Task: estimate the HSE06+D3 result for carbon ditelluride in Pnma.
Answer: computed E$_{g}$ (direct) 1.846 eV and harmonic mean of the directional hole effective masses 0.744 m₀

Task: estimate the HSE06+D3(BJ) result for LiZnCl$_{3}$ in Cmc2$_{1}$.
Answer: computed E$_{g}$ (direct) 5.907 eV

Q: What does SOGGA11-X give for InGaAl2N4 in P-42m (at 2.5 GPa)?
A: The computed E$_{g}$ (direct) is 5.157 eV.

Task: estimate the evGW0@PBEsol result for GeBi$_{4}$Te$_{7}$ in P$\bar{3}$m1 (-2.4% axial strain in the [11$\bar{2}$0] direction).
Answer: computed E$_{g}$ (direct) 0.780 eV
In the lab, unstrained GeBi4Te7 (P-3m1) shows a band gap of 0.21 eV (powder, temperature dependence of resistivity in the intrinsic region).

Q: What does DFT-HSE06 give for β-NaFeO2-type magnesium silicon nitride (pressurized to 4 GPa)?
A: The computed E$_{g}$ (direct) is 6.255 eV and the median of the energy distribution of optical transitions is 11.13 eV.
In experiments on MgSiN2 (Pna21), the smallest direct gap is 6.35 eV (film, optical transmittance).

Task: estimate the DFT-PBEsol result for hexagonal lanthanum oxide in P$\bar{3}$m1.
Answer: computed E$_{g}$ (direct) 3.883 eV
As measured, La2O3 (C-form, Ia-3) has an optical gap of 5.6 eV (film, onset of strong absorption, UV absorption edge).

Q: What does PBE0-1/3 give for C$_{16}$H$_{8}$S$_{3}$ in P2$_{1}$2$_{1}$2$_{1}$?
A: The computed E$_{g}$ (direct) is 4.936 eV.

Task: estimate the DFT-r2SCAN result for InGeP in P3m1 (constrained to the AlGeP lattice).
Answer: computed E$_{g}$ (direct) 0.906 eV

Q: What does DFT-PBEsol give for AlB$_{4}$N$_{5}$ in I$\bar{4}$ (+1.5% isotropic strain within the (001) plane)?
A: The computed E$_{g}$ (direct) is 4.694 eV.

Q: What does DFT-HSE06 give for gallium phosphate in I$\bar{4}$ (+0.5% axial strain in the [110] direction)?
A: The computed E$_{g}$ (direct) is 7.029 eV, the total energy per atom referenced to zero strain is -0.036 meV per atom and the σ$_{uniaxial}$ (tensile > 0) is 0.186 GPa.
In the lab, unstrained GaPO4 (P3121) shows a band gap of 7.1 eV.

Task: estimate the DFT-HSE06 result for potassium metathioborate in R$\bar{3}$c.
Answer: computed E$_{g}$ (direct) 3.852 eV

Q: What does TM give for Ba2GaO3Br in P4/nmm (at 3 GPa)?
A: The computed E$_{g}$ (direct) is 2.355 eV.

Task: estimate the revPBE0+SOC result for CsKLi$_{2}$Te$_{2}$ in P$\bar{3}$m1.
Answer: computed E$_{g}$ (direct) 3.915 eV

Task: estimate the HSE06+D3(BJ) result for InGaSTe in P3m1.
Answer: computed E$_{g}$ (direct) 0.258 eV

Task: estimate the r²SCAN+D3(BJ) result for SnBr$_{2}$I$_{2}$ in C2/c.
Answer: computed E$_{g}$ (direct) 2.485 eV

Q: What does DD-PBE0 give for HfTi$_{3}$O$_{8}$ in P2/m?
A: The computed E$_{g}$ (direct) is 3.489 eV.

Task: estimate the DFT-HSE06 result for Mg5ZnO6 in Amm2.
Answer: computed E$_{g}$ (direct) 4.693 eV

Q: What does r²SCAN+D3(BJ) give for a 2D form of silicon disulfide (bilayer, 180° twist, S above subsurface S)?
A: The computed E$_{g}$ (direct) is 2.332 eV.

Q: What does PBEsol+D3(BJ) give for C$_{52}$H$_{32}$N$_{6}$ in P$\bar{1}$ (pressurized to 1 GPa)?
A: The computed E$_{g}$ (direct) is 1.335 eV.

Q: What does HSE06+D3(BJ) give for GeBiTe3 in P-31m?
A: The computed E$_{g}$ (direct) is 0.776 eV.

Task: estimate the DFT-HSE06 result for LuZrTaO$_{6}$ in P4$_{2}$nm.
Answer: computed E$_{g}$ (direct) 5.051 eV

Task: estimate the HISS+SOC result for zirconium silicate in P4/nbm.
Answer: computed E$_{g}$ (direct) 6.080 eV

Q: What does DFT-HSE06 give for chalcopyrite-ordered InGaAs$_{2}$?
A: The computed E$_{g}$ (direct) is 0.745 eV.
When Ga0.5In0.5As (alloy, F-43m) is measured, the band gap is 0.75 eV.

Task: estimate the HSE12+SOC result for the (010) face of Ag$_{3}$AuS$_{2}$ in Ibam (slab thickness = 19.0 Å).
Answer: computed E$_{g}$ (direct) 2.574 eV

Q: What does PBE0 give for GaAl$_{2}$As$_{3}$ in I$\bar{4}$m2 (-2% axial strain in the [001] direction) (remark: doubtful: the k-mesh, or the interpolation on it, may be too coarse)?
A: The computed E$_{g}$ (direct) is 2.558 eV.

Task: estimate the ωB97X result for Mg$_{4}$Zn$_{4}$Se$_{7}$Te in P3m1.
Answer: computed E$_{g}$ (direct) 5.977 eV

Task: estimate the HSEsol result for a (10$\bar{1}$0)-oriented slab of Li$_{3}$LaAs$_{2}$ (~11 Å thick, outermost Li replaced by Ag).
Answer: computed E$_{g}$ (direct) 0.723 eV

Q: What does r²SCAN50 give for half-Heusler NbIrGe in F-43m?
A: The computed E$_{g}$ (direct) is 4.492 eV.

Task: estimate the WC result for KAuC2 in P42/mmc (+1.2% biaxial strain in the (001) plane).
Answer: computed E$_{g}$ (direct) 2.075 eV

Task: estimate the SCAN+rVV10 result for monoclinic RbAsS2 in Cc (+2% biaxial strain in the (010) plane, other dimensions held).
Answer: computed E$_{g}$ (direct) 2.260 eV

Q: What does B3PW91 give for SnO in Pmn21 (+4.5% shear strain between [100] and [001])?
A: The computed E$_{g}$ (direct) is 3.228 eV.
Measurements on unstrained SnO (P4/nmm) find a smallest direct gap of 2.27 eV.

Task: estimate the DSH result for tetragonal scheelite bismuth vanadate ((001) plane strained biaxially by +1.6%, remaining dimensions unchanged).
Answer: computed E$_{g}$ (direct) 4.232 eV